The first ionisation energy is 7.12 eV for technetium, 7.09 eV for molybdenum, 6.28 eV for Cf and 7.42 eV for lead.